Calculated properties

r2SCAN predicts that bcc lead (Pb) has an energy above the ground-state hull of 42 meV atom⁻¹, a cohesive energy of 2.78 eV per atom, a density of states at the Fermi level of 0.58 per eV per atom, a γ_bare of 1.36 mJ/(mol K²), a mass per unit volume of 11.11 g/cm^3 and an energy of formation including the spin-orbit interaction of 0.025 eV per atom. When Pb (Fm-3m) is measured, the cohesive energy is 195.2 kJ/mol and the Sommerfeld coefficient is 2.98 mJ/(mol K²). When Pb (fc cubic, Fm-3m) is measured, the density is 11.3 g/cm³ (293 K).

PBEsol+DMFT predicts that Ti2Se (P63/mmc) (on the lattice of Hf2Se) has a Sommerfeld coefficient γ of 7.398 mJ/(mol K²).

PBEsol+DMFT predicts that Mn2CoNi (Cmmm) has a Sommerfeld coefficient γ of 47.92 mJ/(mol K²).

r2SCAN+rVV10 gives Te3Se (Cmmm) an energy above the ground-state hull of 107 meV atom⁻¹, a cohesive energy of 2.46 eV per atom, a density of states at the Fermi level of 0.57 per eV per atom, a γ_bare of 5.40 mJ/(mol K²), a mass per unit volume of 6.55 g/cm^3 and an energy of formation including the spin-orbit interaction of 0.089 eV per atom.

PBEsol+DMFT gives Cr2FeGaN (P4/mmm) (-1.2% biaxial strain in the (001) plane) a Sommerfeld coefficient γ of 32.420 mJ/(mol K²).

r2SCAN gives Y3Rh2Ga9 (Immm) an energy above the ground-state hull of 28 meV atom⁻¹, a cohesive energy of 4.23 eV per atom, a density of states at the Fermi level of 0.31 per eV per atom, a γ_bare of 10.4 mJ/(mol K²) and a mass per unit volume of 7.41 g/cm^3.

PBEsol+DMFT gives SrPdAuSi2 (I-4m2) (-2.4% [110] uniaxial strain) a Sommerfeld coefficient γ of 4.865 mJ/(mol K²).

r2SCAN predicts that V2Co3Ga (Cmmm) has an energy above the ground-state hull of 66 meV atom⁻¹, a cohesive energy of 4.59 eV per atom, a density of states at the Fermi level of 0.33 per eV per atom, a γ_bare of 4.68 mJ/(mol K²) and a mass per unit volume of 8.04 g/cm^3.

PET-OMAD-S (machine-learned potential) predicts that PtCu3 (P63/mmc) has an entropy at 298.15 K of 138.24 J/(mol K).

r2SCAN+rVV10 gives LiAuI4 (P21/c) a vibrational entropy at 50 K of 66.0 J/(mol K), a vibrational entropy at 100 K of 136.8 J/(mol K), a vibrational entropy at 200 K of 228.6 J/(mol K), a vibrational entropy at 298 K of 286.2 J/(mol K), a vibrational entropy at 600 K of 389.4 J/(mol K) and a vibrational entropy at 1000 K of 465.0 J/(mol K).

r2SCAN, harmonic gives Cs15AgPd8I16Cl32 (Cm) a vibrational zero-point energy at the r²SCAN level of 21.2 meV atom⁻¹ and a harmonic vibrational entropy at 298 K from r2SCAN of 3456 J/(mol K).

r2SCAN+rVV10 gives La6C2N (C2/m) an energy above the ground-state hull of 3 meV atom⁻¹, a cohesive energy of 5.57 eV per atom, a density of states at the Fermi level of 0.68 per eV per atom, a γ_bare of 14.40 mJ/(mol K²) and a mass per unit volume of 5.96 g/cm^3.

r2SCAN predicts that Cu3AsS4 (P-43m) has an energy above the ground-state hull of 37 meV atom⁻¹, a cohesive energy of 3.57 eV per atom, a density of states at the Fermi level of 0.24 per eV per atom, a γ_bare of 4.56 mJ/(mol K²) and a mass per unit volume of 4.50 g/cm^3. When Cu3AsS4 (enargite, Pmn21) is measured, the density is 4.37 g/cm³.

r2SCAN predicts that Au5Sn with 2 of 4 Sn atoms replaced by In has a relative formation volume of -4.55 %, a ΔfH of -0.0606 eV/atom and an energy relative to competing phases of 0.019 eV/atom.

r2SCAN+rVV10 predicts that glassy Al0.45Sr0.27Si0.23Ba0.05O0.853N0.401 (remark: a learned potential made the glass) has a phonon entropy at 300 K of 2.10 k_B per atom and a zero point energy EZP of 83.3 meV atom⁻¹.

PET-OMAD-S (machine-learned potential) gives ordered Sc0.25In0.25Al0.5N (P2/m) a lowest optical phonon frequency at Γ (imaginary shown as negative) of 150.4 cm-1, an αV/3 (300 K) of 8.465 ppm/°C, a mode-averaged Grüneisen parameter at T = 300 K of 1.829, a Cp at 300 K of 37.80 J/(mol K) and an entropy at 298.15 K of 31.24 J/(mol K).